r²SCAN run on MgC2 (space group P42/mnm, No. 136) finished: volume = 12.7 A^3/atom
HSE run on Pd7Cu (space group Fm-3m, No. 225) finished: lowest Γ-point phonon frequency excluding acoustic modes (imaginary reported as negative) = 99.53 cm⁻¹
r²SCAN run on Mn4SSe3 (space group Cm, No. 8) (remark: not the ground state) finished: magnetic moment per atom = 2.50 μ_B/atom
r²SCAN run on NaCe3S6 (space group Cmc21, No. 36) finished: energy above hull (E_hull) = 45 meV atom⁻¹, cohesive energy of the solid = 5.11 eV atom⁻¹, density = 4.30 g cm⁻³
r²SCAN run on tavorite LiMg(SO4)F finished: ratio of bulk modulus to shear modulus = 1.90, longitudinal sound velocity vL = 6.27 km s⁻¹, vt = 3.49 km s⁻¹, average sound velocity = 3.88 km s⁻¹, ΘD = 521 K, minimum lattice thermal conductivity κ_min = 1.5 W/mK
r²SCAN run on Li2Ca2Cu15 (space group R-3m) finished: magnetic moment per atom = 0.00 μ_B/atom
r2SCAN+rVV10 run on Cd4TeSe3 (space group Pmm2), self-trapped hole (remark: no self-trapped carrier was found) finished: self-trapping energy = 0.00 eV
r2SCAN with HSE06 band edges run on Si2(CN2)N2 (space group Aea2, No. 41), interstitial W atom, in equilibrium with the phases into which the crystal would decompose (remark: further charges may be stable) finished: E_form at the VBM (q = +4) = 2.05 eV, E_form at the VBM (q = +3) = 1.60 eV, E_form at the VBM (q = +2) = 1.95 eV, E_form at the VBM (q = +1) = 3.04 eV, E_form at the VBM (q = 0) = 4.96 eV, E_form at the VBM (q = -1) = 9.01 eV
r²SCAN run on FeNi2Al3As2 (space group Pc) finished: density = 4.83 g cm⁻³, energy above the lowest-energy combination of other phases = 353 meV atom⁻¹, cohesive energy of the solid = 3.99 eV atom⁻¹, electronic density of states at the Fermi level N(EF) = 0.35 per eV per atom
r²SCAN run on Ba6Ru3O14 (space group P3, No. 143) finished: phonon band centre = 267 cm⁻¹, ΘD from the first moment of the phonon DOS = 513 K, largest phonon DOS gap = 83 cm⁻¹, zero-point vibrational energy (ZPVE) = 49.7 meV atom⁻¹, specific heat cv at 298 K = 0.357 J/(g K)
r²SCAN run on Ta6Nb5 (space group C2/m, No. 12) finished: plasma energy ħω_p = 6.67 eV, root-mean-square Fermi velocity = 4.92 ×10⁵ m/s, interconnect figure of merit ρλ = 5.98 ×10⁻¹⁶ Ω m², minimum plasma frequency = 6.50 eV, highest plasma frequency ωp in any direction = 6.94 eV, ρ × λ (best axis) = 5.59 ×10⁻¹⁶ Ω m²
r2SCAN+rVV10 run on CaSn2GeTe4 (space group P2/m, No. 10) finished: ratio of bulk modulus to shear modulus = 1.59, longitudinal sound velocity vL = 3.84 km s⁻¹, vt = 2.25 km s⁻¹, average sound velocity = 2.49 km s⁻¹, ΘD = 237 K, minimum lattice thermal conductivity κ_min = 0.47 W/mK
HSE run on Li2MgGeTe4 (space group I-4, No. 82) finished: theoretical bandgap = 1.93 eV
r²SCAN run on TlBa4Bi3O12 (space group C2/m, No. 12) finished: plasma energy ħω_p = 1.68 eV, root-mean-square Fermi velocity = 4.58 ×10⁵ m/s, interconnect figure of merit ρλ = 90.1 ×10⁻¹⁶ Ω m², minimum plasma frequency = 1.58 eV, highest plasma frequency ωp in any direction = 1.80 eV, ρ × λ (best axis) = 67.8 ×10⁻¹⁶ Ω m²
r²SCAN run on TiPdAuGa (space group F-43m) finished: plasma energy ħω_p = 4.61 eV, root-mean-square Fermi velocity = 5.01 ×10⁵ m/s, interconnect figure of merit ρλ = 11.9 ×10⁻¹⁶ Ω m²
r2SCAN+rVV10 run on C2H7GdO8S (space group P-1, No. 2) finished: elastic constant C24 = -1.2 GPa, elastic constant C25 = 7.4 GPa, elastic constant C26 = 1.7 GPa, elastic constant C34 = -0.5 GPa, elastic constant C35 = 1.9 GPa, elastic constant C36 = 1.5 GPa
r2SCAN+rVV10 run on C7H5NO3S (space group P21/c, No. 14) finished: mean Bader effective charge QB of C = 0.18 e, mean Bader effective charge QB of H = 0.20 e, mean Bader effective charge QB of O = -1.31 e, mean Bader effective charge QB of N = -1.47 e, mean Bader effective charge QB of S = 3.13 e
r2SCAN+rVV10 run on Ba3Sb4O(010) (space group P21/c, No. 14), terminated by BaSb over 2 Sb finished: surface energy σ = 0.65 J m-2
r2SCAN+rVV10 run on YGe3 (010) [Cmcm]/chromium tetraboride (101) [Pnnm] stack finished: shortest nearest-neighbour distance across the interface = 2.13 angstrom
GGA-PBEsol run on beta-Ti3Au (space group Pm-3n), (110) surface finished: surface energy σ = 2.53 J m-2
GGA-PBEsol run on HfPd (space group P21/m, No. 11) (remark: doubtful: it relaxed to a cell whose proportions differ from the given one's by over 8%) finished: ΔEf = -0.68 eV atom⁻¹; vs experiment: HfPd (Cmcm): formation enthalpy = -134.8 kJ/mol (high-temperature mixing calorimetry at 1400 K)
r²SCAN run on HfTaNb (space group I4mm, No. 107) finished: elastic constant C11 = 220 GPa, elastic constant C12 = 95.4 GPa, elastic constant C13 = 114 GPa, elastic constant C33 = 220 GPa, elastic constant C44 = 38.0 GPa, elastic constant C66 = 54.1 GPa
LDA run on Zr3Pt2AuAl3(10-10) (space group P-62m, No. 189), 5.9 Å film (remark: doubtful: it includes the strain energy of another functional's geometry) finished: surface energy σ = 2.41 J m-2
r2SCAN+rVV10 run on KLiSrCl4 (space group P21/m, No. 11) finished: shortest Li–Cl bond length = 2.26 angstrom, shortest Sr–Cl bond length = 2.89 angstrom, shortest K–Cl bond length = 3.07 angstrom
HSE run on Eu2SI (space group R-3m, No. 166) finished: theoretical bandgap = 0.00 eV
r²SCAN run on BaAgGe (space group Imm2, No. 44) finished: nearest-neighbour spacing d(Ge–Ge) = 2.76 angstrom, shortest Ag–Ge bond length = 2.80 angstrom, shortest Ba–Ge bond length = 3.32 angstrom, shortest Ba–Ag bond length = 3.35 angstrom
r²SCAN run on NbNiRhIr (space group Pmmm, No. 47) finished: N(EF) including spin-orbit coupling = 0.39 per eV per atom, atomization energy per atom with SOC = 6.14 eV atom⁻¹
r²SCAN run on CaY2HfN4 (space group P2/m, No. 10) finished: theoretical band gap including spin-orbit coupling = 0.00 eV
r2SCAN with HSE06 band edges run on Zn2GeSiN4 (space group I-4), Zn vacancy, site 2c at 0 0.5 0.25 finished: trap level Et − Ev (−1/−2) = 1.77 eV, trap depth Ec − Et (−1/−2) = 2.23 eV
LDA run on B2NP (space group I-42d, No. 122) (remark: doubtful: it includes the strain energy of another functional's geometry) finished: ΔEf = -0.76 eV atom⁻¹
PBEsol with the coupling to phonons run on V5MoGe2 (space group P-4m2, No. 115) finished: γ = 64.30 mJ/(mol K²)
GGA-PBEsol run on FeCo4Pd (space group P3m1) finished: N(E) within ~0.2 eV of EF = 1.076 states/eV per atom, spin polarisation in the vicinity of the Fermi level = -60.99 %, maximum atom-resolved spin moment = 2.415 μ_B